First-principles data

When BaRhAsO₆ in P-31c, no. 163 is calculated with MS0, the magnetic moment is 0.22 μB per atom. When SrCuCrSe₃ in P2₁/m, no. 11 is calculated with r2SCAN, the elastic constant (C11) is 65.9 GPa, the elastic constant (C12) is 33.3 GPa, the elastic constant (C13) is 43.5 GPa, the elastic constant (C22) is 129 GPa, the elastic constant (C23) is 30.9 GPa and the elastic constant (C33) is 108 GPa. When the 151Eu Mössbauer spectrum of C₁₂H₈Eu₂N₄O₁₄ in C2/c, no. 15 is calculated with r2SCAN+rVV10, the isomer shift against EuF3 (Eu) is 1.2 mm/s. When Sr₁₀FeRu₄O₂₀ in I4/m, no. 87 is calculated with r2SCAN+U, the bulk over shear modulus is 1.90, the longitudinal sound speed is 6.46 km/s, the transverse sound speed is 3.59 km/s, the mean sound speed is 4.00 km/s, the Debye temperature is 497 K and the minimum lattice thermal conductivity is 1.3 W/(m K). We ran r2SCAN+rVV10 with HSE06 band edges on LaOF(100) with a Ti₃Al(0001) overlayer, lattice match 2 (remark: this method failed a lab check: a barrier's change between two metals on one substrate) and found that its electron barrier is 1.95 eV and its hole barrier is 4.44 eV. We ran r2SCAN on La₂MgIr₂ in Immm, no. 71 and found that its formation energy is -0.67 eV per atom. We ran r2SCAN+U shifted to the HSE06 gap on MnAl₂(PO₄)₂(OH)₂·8H₂O in P-1, no. 2 and found that its refractive index at 589 nm (at 38° from c) is 1.55, its refractive index at 589 nm (at 51° from a) is 1.55 and its refractive index at 589 nm (at 42° from a) is 1.57. When ordered Mg₀.₅Zn₀.₅S in I-42d, no. 122 is calculated with HSE06 (remark: without LO-TO splitting), the highest zone-center phonon is 352 cm⁻¹. When Ca₂IrB in R3m, no. 160 is calculated with r2SCAN+rVV10, the colour CIELAB (L*) is 67, the colour CIELAB (a*) is 9, the colour CIELAB (b*) is -11 and the colour CIELAB (C*) is 14. We ran r2SCAN+D4 on Li₂LaGa₄ in R-3m, no. 166 and found that its magnetic moment is 0.00 μB per atom. When orthorhombic TlI is calculated with HSE06, the computed band gap is 2.62 eV. In the lab, it shows a band gap of 2.87 eV (single crystal, 2 K, polarised reflectance). We ran r2SCAN on La₂Ni₄GaP₃(001) in P-4m2, no. 115 (terminated by half a layer of Ni, with La beneath and, on the other side, terminated by half a layer of Ni, with GaP beneath) and found that its mean surface energy is 1.57 J/m² and its mean tensile surface stress averaged over directions is 2.5 N/m. When C₃H₇O₅P in P2₁/c, no. 14 is calculated with r2SCAN+rVV10, the distance to the next valence band is 0.00 eV. When the (11-20) surface of Co in P6/mmm (9.7 Å film) is calculated with HSE06, the computed band gap is 0.00 eV. In the lab, bulk Co (P63/mmc) shows a band gap of 0 eV (a metal, no gap). We ran r2SCAN on KFeS₂(110) in C2/c, no. 15 and found that its surface energy is 0.18 J/m². We ran r2SCAN on Y₃ZrRh₄ in P4/mmm, no. 123 and found that its resistivity rise at 300 K is 0.35 % per K, its resistivity at 77 K is 3.0 μΩ cm, its resistivity of 8nm wire along best of three axes at 300 K is 20 μΩ cm, its current weighted mean free path at 300 K is 12 nm, its Drude lifetime at 300 K is 19 fs and its electronic thermal conductivity by Wiedemann Franz at 300 K is 48 W/(m K).